Calculated properties

compound; space group; system; experiment; functional; remark; result
Tl2Ac2HfS6; C2/m; -; -; HSE06; -; theoretical band gap 2.3 eV
Ca2CrO4Cl; Pbcm; at 300 K; -; r²SCAN+U; -; isochoric heat capacity 2.17 MJ/(m³ K)
K2Na2VMo3O12; Cc; (110) surface; -; r2SCAN; may be polar; surface energy 0.6 J/m²
LaFeSb2; P4/nmm; -; -; r²SCAN+rVV10; "not the ground state; doubtful"; volume 24 Å³ per atom
Th2N2Te; I4/mmm; -; volume = 21.81 Å³/atom (diffraction); r2SCAN; -; volume 22 Å³ per atom
OsS2Br12; C2/m; at 1 GPa; -; HISS; -; net magnetic moment 0.1 μB per atom
Mn2CoAl; F-43m; +1% uniaxial strain along [001]; -; PBEsol+DMFT; -; "largest lasting moment of a d shell in the paramagnet 3.153 μB; largest instantaneous moment of a d shell 3.411 μB"
CeAg2UO2Te2; P4mm; -; -; HSE06; -; theoretical least direct gap 0.96 eV